We ran rev-vdW-DF2+U on ErFe2Si2 [I4/mmm] (-2% biaxial strain in the (001) plane) and found that its net spin moment is 0.79 μB/atom. When leningradite PbCu3V2O8Cl2 is calculated with r2SCAN+U, the cell volume per atom is 14.5 Å^3/atom. Experiment gives it a volume of 14.53 Å³/atom (diffraction). When LaNi2RuB [P4/mmm] is calculated with r²SCAN, the EFG Vzz (La) is 1.77 ×10²¹ V/m², the EFG asymmetry parameter η at the La site is 0.00, the unsigned quadrupole coupling constant (QCC) of La is 8.81 MHz, the highest La NQR frequency is 1.89 MHz, the EFG Vzz (Ni) is 0.97 ×10²¹ V/m² and the EFG asymmetry parameter η at the Ni site is 0.28. We ran r2SCAN with HSE06 band edges on a-Al2O3 with a Pb3Mo metal gate (remark: a learned potential made the glass; doubtful) and found that its hole Schottky barrier is 4.307 eV. We ran r2SCAN with HSE06 band edges on C_O in BaMo3O10 [P21/c] (4e Wyckoff site, (x, y, z) = (0.37, 0.12, 0.11)) and found that its emission FWHM at room temperature for hole capture in charge state -2 is 0.60 eV. We ran PBEsol on ordered Mg0.25Hg0.75Se0.25Te0.75 [P3m1] and found that its enthalpy of formation is -0.31 eV per atom. When TaRuS4 [Amm2] is calculated with r2SCAN+rVV10, the ⟨V_Bader⟩(Ru) is 13.7 Å^3, the ⟨V_Bader⟩(Ta) is 11.8 Å^3 and the ⟨V_Bader⟩(S) is 21.5 Å^3. We ran r2SCAN+U on Ni5GeO4(BO3)2 [Pmc21] and found that its highest Γ-point phonon frequency without LO–TO splitting is 1384 cm-1, its relative contribution of the strongest band to the total infrared intensity is 17 %, its integrated molar absorption coefficient of the strongest IR line is 2136 km/mol per formula unit, its volume-normalized sum of all IR mode intensities is 75.54 km/mol per Å³ and its wavenumber of the most intense infrared absorption band is 1258 cm-1. We ran r²SCAN on Y3AlO6 (101) [P21/c] and found that its surface ionization potential (semilocal DFT) is 7.30 eV and its surface χ (semilocal DFT) is 1.89 eV. When Bi2GeS4 [R-3m] is calculated with HSE06 with spin–orbit coupling, the undoped thermopower at 600 K with ∇T along a is -228 uV/K, the undoped thermopower at 900 K with ∇T along a is -140 uV/K, the Sc (undoped, 600 K) is 636 uV/K and the Sc (undoped, 900 K) is 534 uV/K. We ran LDA on Bi_Sn in TiSn3S7Se [R3m] (1 in every 6 substituted) (remark: doubtful) and found that its net spin magnetic moment per cell is 0.001 Bohr magnetons and its largest local magnetic moment (spin contribution) is 0.000 Bohr magnetons. When VPd5Au2 (100) [I4/mmm] (d_slab = 5.9 Å) is calculated with HSE06 (remark: doubtful: it includes the strain energy of another functional's geometry), the surface energy γ is 1.15 J/m². We ran r2SCAN+rVV10 on CsGaS3 [P21/c] and found that its mean on-site interatomic force constant (IFC) for Cs is 22 N/m, its mean on-site interatomic force constant (IFC) for Ga is 202 N/m and its mean on-site interatomic force constant (IFC) for S is 142 N/m. We ran r²SCAN on CaYAgSe2S [Cmcm] and found that its bulk elastic modulus is 55 GPa. We ran r²SCAN on Ni4Pt [I4/m] and found that its G-modulus is 94.5 GPa, its elastic modulus (E) is 248 GPa, its Poisson's ratio ν is 0.31, its ρ is 12.3 g/cm³, its bulk modulus under hydrostatic loading is 224 GPa and its universal anisotropic index is 0.68. When SrTaF7 [P21/m] is calculated with r²SCAN, the explicit (electron-phonon) part of the temperature derivative of the energy gap at room temperature is -2.50 meV/K, the band gap ZPR at fixed lattice parameters is -1230 meV and the explicit electron-phonon contribution to the Eg shift at room temperature (zero-point plus thermal) is -1698 meV. We ran r²SCAN on Ni7AlAs2Te2 [I4/mmm] and found that its g(EF) is 0.32 per eV per atom. When a 2D sheet of ZrPt2S2Se4 [Cm] (1 ML) is calculated with rVV10, the cleavage energy Ecl is 0.44 J/m². We ran r2SCAN+U on CaTiW(PO4)3 [Cc] and found that its absolute local spin moment on Ti including SOC is 0.70 Bohr magnetons, its absolute local spin moment on W including SOC is 0.91 Bohr magnetons and its total spin magnetization with SOC is 0.96 μB per formula unit. We ran r²SCAN on CaAg2Ga [R-3m] and found that its interband imaginary permittivity ε″ at 3 eV is 6.0 and its interband imaginary permittivity ε″ at 5 eV is 4.4. We ran r2SCAN+U on Bi2AlCrO6 [R3] and found that its bulk elastic modulus is 137 GPa. We ran r2SCAN+rVV10 on Na2Cu2Te3 [C2/m] and found that its number of electrons in occupied 3d states per Cu atom is 9.8, its centroid of the occupied Cu 3d PDOS (EF = 0) is -2.53 eV, its number of electrons in occupied 5s states per Te atom is 1.8, its centroid of the occupied Te 5s PDOS (EF = 0) is -11.22 eV, its number of electrons in occupied 5p states per Te atom is 4.8 and its centroid of the occupied Te 5p PDOS (EF = 0) is -2.70 eV. We ran r²SCAN on ordered Ge0.5Si0.5 (01-12) [R-3m] and found that its surface energy γ is 1.29 J/m². We ran PBEsol on Hg2SiSe2S2 [P1] and found that its cell volume per atom is 24.0 Å^3/atom. We ran r2SCAN+rVV10 on RbNb6Se8 [P-3] and found that its G-modulus is 55 GPa and its elastic modulus (E) is 137 GPa. When Ti4Ga2AlGe5 [I-4m2] is calculated with r²SCAN, the unscreened plasma energy of the conduction electrons is 2.92 eV, the minimum principal-axis bare plasma energy ħω_p,min is 1.20 eV, the energy of the lowest plasmon mode is 17.61 eV, the solar absorptance αs (opaque) is 46 %, the light transmittance τv of a 10 nm layer is 19 % and the width of the hyperbolic region is 0.00 eV. When Li2Ba2CeO5 [C2/m] is calculated with r2SCAN with spin–orbit coupling, the hole-band spin splitting is 0.00 meV, the valence-band spin-splitting strength αv is 0.00 eV Å, the spin-splitting energy ΔE (CB) is 0.00 meV and the linear spin-splitting coefficient of the conduction band is 0.00 eV Å. When CoB [Pnma] is calculated with MACE-MPA-0 (machine-learned potential), the lowest optical phonon frequency at Γ (imaginary shown as negative) is 176.8 cm-1. When YbPtAl [Pnma] is calculated with r²SCAN, the cell volume per atom is 19.3 Å^3/atom. When LaHfZrIr2 [I-4m2] is calculated with r²SCAN, the calculated band gap with SOC is 0.00 eV. When LiCa2IO6 [R-3] is calculated with r²SCAN, the average electron effective mass is 0.95 m₀. We ran r²SCAN on Sc3Zr2Al3 [Immm] and found that its unscreened plasma frequency is 3.09 eV, its root mean square (RMS) electron velocity on the Fermi surface is 3.12 ×10⁵ m/s, its ρλ is 17.2 ×10⁻¹⁶ Ω m², its minimum plasma energy ħω_p is 2.82 eV, its plasma frequency along the direction where it is highest is 3.41 eV and its resistivity–mean free path product along the best axis is 15.2 ×10⁻¹⁶ Ω m².